DFT results

When KBr (rock-salt, Fm-3m) at ambient pressure is measured, the melting point is 742 °C, or 1015 K. With DFT (r2SCAN), we obtain for rock-salt KBr [Fm-3m] (at 1 GPa) a directionally averaged hole effective mass (harmonic mean) of 1.306 m_0 and a melting temperature Tm of 1145 K. Calculations on CaLiN [Pnma] with r2SCANh yield a volume of 14.1 Å^3/atom. With DFT (r2SCAN), we obtain for EuIr4In2Ge4 [I-42m] a volume of 19.1 Å^3/atom. With r2SCAN+rVV10, we obtain for Cs2TeI4 [P4/mmm] a density ρ of 4.19 g/cm^3, a ΔE vs. competing phases of 53 meV per atom and a crystal binding energy relative to isolated atoms of 2.49 eV per atom. Calculations on Cr2VO6 [P21] with r2SCAN+U+rVV10 yield a computed band gap Eg of 0.00 eV. Calculations on Bi2CaMg2 [P-3m1] with r2SCAN+rVV10 yield a net spin moment of 0.00 μB per atom. With PBE0@PBE, we obtain for Al2As3GaInSb(010) [Cm] (8.3 Å thin film) a computed Eg^dir of 2.583 eV. Calculations on Cr3Li3Mg2O8 [F222] with r2SCAN+U yield a net spin moment of 0.00 μB per atom. Calculations on Ba4CoO5 [P4/nmm] (double counting: following, kelvin: 600) with PBEsol+DMFT at 600 K yield a magnetic-ion share of the DMFT DOS at the gap edge where that share is smaller (0 if gapless or if a wide band sets the gap) of 3 %. Experiment gives InP (F-43m) a band gap of 1.35 eV (300 K). With hybrid DFT (HSE06), we obtain for zinc-blende InP [F-43m] a computed band gap Eg of 1.30 eV. With MS2, we obtain for AlBN2 [P-4m2] an effective mass of electrons of 0.41 m_0. With DFT-PBE, we obtain for Ag2EuSi2 [I4/mmm] a density ρ of 7.18 g/cm^3, a ΔE vs. competing phases of -24 meV per atom, a crystal binding energy relative to isolated atoms of 3.60 eV per atom and a total density of states (TDOS) at EF of 0.54 per eV per atom. Calculations on Ag2Br6Zr [R-3] with r2SCAN+D4, averaged at 300 K yield a mean hole effective mass mh* of 3.00 m_0. With BEEF-vdW, we obtain for Na3NbSbO2(PO4)3 [Cc] a computed band gap Eg of 1.93 eV. In experiments on LaSb (Fm-3m), the volume is 34.17 Å³/atom (diffraction). Calculations on NaCl-type lanthanum monoantimonide with SCAN yield a volume of 34.9 Å^3/atom. Calculations on B1 lithium chloride (+1.2% isotropic strain within the (001) plane) with DFT-PBEsol yield an effective mass of electrons of 0.46 m_0. Calculations on antiperovskite Ca3GeN with PW91 yield a bulk modulus B of 57 GPa. With G0W0 with spin-orbit coupling, we obtain for elpasolite Cl6Cs2LuNa a computed band gap Eg of 8.55 eV. Calculations on B4CrTi [Pbam] with DFT (r2SCAN) yield a density ρ of 4.71 g/cm^3, a ΔE vs. competing phases of 141 meV per atom, a crystal binding energy relative to isolated atoms of 6.08 eV per atom and a total density of states (TDOS) at EF of 0.40 per eV per atom. Calculations on CaAuZn [Pnma] with DFT (r2SCAN) yield a density ρ of 7.94 g/cm^3, a ΔE vs. competing phases of -34 meV per atom, a crystal binding energy relative to isolated atoms of 2.99 eV per atom and a total density of states (TDOS) at EF of 0.53 per eV per atom. With DFT-PBEsol, we obtain for CaCN2 (calcium carbodiimide) [R-3m] (10 GPa) a lowest optical phonon frequency at Γ (imaginary shown as negative) of 289.1 1/cm. With r2SCAN+rVV10, we obtain for Ge2As2Te [Cc] a density ρ of 5.45 g/cm^3 and a crystal binding energy relative to isolated atoms of 3.35 eV per atom. When AgBr (Fm-3m) is measured, the volume is 24.04 Å³/atom (diffraction). With PET-OMAD-S (machine-learned potential), we obtain for rock-salt silver monobromide a volume of 22.9 Å^3/atom. With DFT-PBEsol, we obtain for Na2ZnHfO4 [C2/m] (+1.2% shear strain between [010] and [100]) a lowest optical phonon frequency at Γ (imaginary shown as negative) of 102.8 1/cm.